Calculated properties

* Sc₂InSe [P6₃/mmc, hexagonal]: r²SCAN calculated band-gap energy 0.00 eV
* Mg₂InN [P6₃/mmc, hexagonal]: DFT-LDA calculated band-gap energy 0.00 eV
* GaAlSeS [P3m1, trigonal], -2% biaxial strain in the (0001) plane: GW (G0W0 from r2SCAN) calculated band-gap energy 2.54 eV
* Pb3GeS4 [Amm2]: GW (G0W0 from PBE) calculated band-gap energy 1.14 eV
* Ta₂ReS₅Se [Cm, monoclinic], nanosheet, 1 layer: HSE06+D3(BJ) calculated band-gap energy 0.00 eV
* InScN (In content 86.7%) [P6₃mc, hexagonal], randomly mixed alloy: HSE calculated band-gap energy 1.32 eV
* ZrSnS₂Se₂ [C2/m, monoclinic]: r2SCAN+rVV10 calculated band-gap energy 0.40 eV
* In₄Al₂AsBi₅ [P3m1, trigonal]: SCAN calculated band-gap energy 0.00 eV
* 1T-HfS2 [P-3m1]: HSE calculated band-gap energy 1.71 eV; vs experiment: band gap = 1.96 eV (1T octahedral layered)
* RbLaTa2O7 [P4/mmm]: HSE calculated band-gap energy 3.86 eV; vs experiment: optical gap = 3.88 eV (roughly, at an unstated temperature, from a Tauc plot, on a powder)
* C₇H₅NO₄ [P-1, triclinic]: HSE calculated band-gap energy 3.81 eV
* Rb2Sc2TiS6 [C2/m]: HSE calculated band-gap energy 1.96 eV
* RuPd2Pt6 [Immm]: r²SCAN calculated band-gap energy 0.00 eV
* Ba₂BiSbO₆ [R-3, rhombohedral], +2% biaxial strain in the (0001) plane, other dimensions held: GGA-PBEsol calculated band-gap energy 1.79 eV
* In₂WO₆ [P2/c, monoclinic]: r²SCAN calculated band-gap energy 2.86 eV
* TaPtTe5 [Cmcm], +3% biaxial strain in the (010) plane, other dimensions held: rev-vdW-DF2 calculated band-gap energy 0.00 eV